When gallium aluminum antimonide (GaAl4Sb5) in Imm2 is calculated with r2SCAN+rVV10 and r2SCAN (remark: signs depend on the cell's orientation), the piezoelectric stress coefficient (e15) is -0.11 C/m², the piezoelectric stress coefficient (e24) is 0.11 C/m², the piezoelectric stress coefficient (e31) is -0.11 C/m², the piezoelectric stress coefficient (e32) is 0.11 C/m² and the piezoelectric stress coefficient (e33) is 0.00 C/m². We ran r2SCAN+rVV10 on KPb2(CO3)2F in P63/mmc and found that its mean Bader charge (K) is 0.88 e, its mean Bader charge (Pb) is 1.51 e, its mean Bader charge (C) is 2.33 e, its mean Bader charge (O) is -1.30 e and its mean Bader charge (F) is -0.79 e. We ran PBEsol on magnesium mercury zinc telluride (Mg2HgZn2Te5) in R3m and found that its elastic constant C13 is 27.53 GPa, its elastic constant C33 is 74.59 GPa, its elastic constant C44 is 11.93 GPa, its Poisson's ratio (Hill average) is 0.339, its longitudinal speed of sound in a polycrystal is 3.380 km/s and its transverse speed of sound in a polycrystal is 1.667 km/s. When intermetallic CuInAg in P21/m is calculated with PBEsol, the lowest optical phonon at the zone centre (negative if imaginary) is 62.97 cm⁻¹. We ran r²SCAN on silver magnesium ruthenium oxide (Ag3Mg2RuO6) in C2/m (remark: elastically unstable) and found that its elastic constant (C11) is 210 GPa, its elastic constant (C12) is 78.6 GPa, its elastic constant (C13) is 64.0 GPa, its elastic constant (C22) is 246 GPa, its elastic constant (C23) is 100 GPa and its elastic constant (C33) is 234 GPa. When monoclinic sodium vanadyl phosphate is calculated with HSE06, the calculated band gap is 2.98 eV. We ran HSE06 + spin-orbit coupling on lanthanum ditelluride in Pma2 and found that its undoped conductivity over relaxation time (c, 300 K) is 1.8 ×10¹⁸ per Ω m s, its undoped conductivity over relaxation time (c, 600 K) is 2.3 ×10¹⁸ per Ω m s and its undoped conductivity over relaxation time (c, 900 K) is 2.7 ×10¹⁸ per Ω m s. When dicopper tin trisulfide in Imm2 is calculated with PET-OMat-S (machine-learned potential), the volume is 20.5 Å³ per atom. Experimentally, Cu2SnS3 (Cc) has a volume of 20.06 Å³/atom (293 K, diffraction). When thallium rhodium neptunium sulfide (Tl2Rh2NpS6) in C2/m is calculated with r²SCAN, the mean electron effective mass is 0.50 electron masses. We ran HSE06+D3(BJ) on Pt3S3TeSe2 in Cm and found that its calculated band gap is 0.00 eV. We ran r²SCAN on intermetallic RhAgSn4 in I4/mcm and found that its absorption of a small sphere in water (400 to 700 nm) is 11 μm²/μm³ and its absorption of a small sphere in water (700 to 1350 nm) is 3.1 μm²/μm³. We ran r²SCAN on platinum cadmium phosphide (Pt5CdP) in P4/mmm and found that its interband ε2 (0.5 eV) is 34, its interband ε2 (0.75 eV) is 39, its interband ε2 (1 eV) is 54, its interband ε2 (1.25 eV) is 40, its interband ε2 (1.5 eV) is 31 and its interband ε2 (2 eV) is 29. When Cr4GeSe8 in F-43m is calculated with r²SCAN, the net magnetic moment is 0.00 μB per atom. We ran r2SCAN+rVV10 with HSE06 band edges on the O vacancy (Vac_O) in vanadium pentoxide in Cmcm (site 8f at 0 0.25 0.57) (remark: further charges may be stable; From another starting structure this defect rearranged the whole cell, so a lower form exists, its energies are upper limits, and its levels may be wrong) and found that its zero phonon line (hole capture at charge +1) is 2.77 eV, its relaxation energy (hole capture at charge +1) is 0.56 eV, its mean phonon energy (hole capture at charge +1) is 89 meV, its classical barrier to nonradiative capture (hole capture at charge +1) is 2.15 eV, its emission peak if radiative (hole capture at charge +1) is 2.20 eV and its emission width at 300 K (hole capture at charge +1) is 0.54 eV. When Ca2AlSi2 in P4/mbm is calculated with r²SCAN, the resistivity times mean free path along worst axis is 22.1 ×10⁻¹⁶ Ω m². We ran HSE06 on Li on Sr's site in tetragonal SrHfO3 in I4/mcm (remark: The perfect crystal gains by a distortion that a defect or a carrier set off in another calculation, so it is probably unstable at 0 K, and these numbers are for the undistorted form) and found that its transition level above valence band (+1/-1) is 0.76 eV and its transition level below conduction band (+1/-1) is 4.97 eV.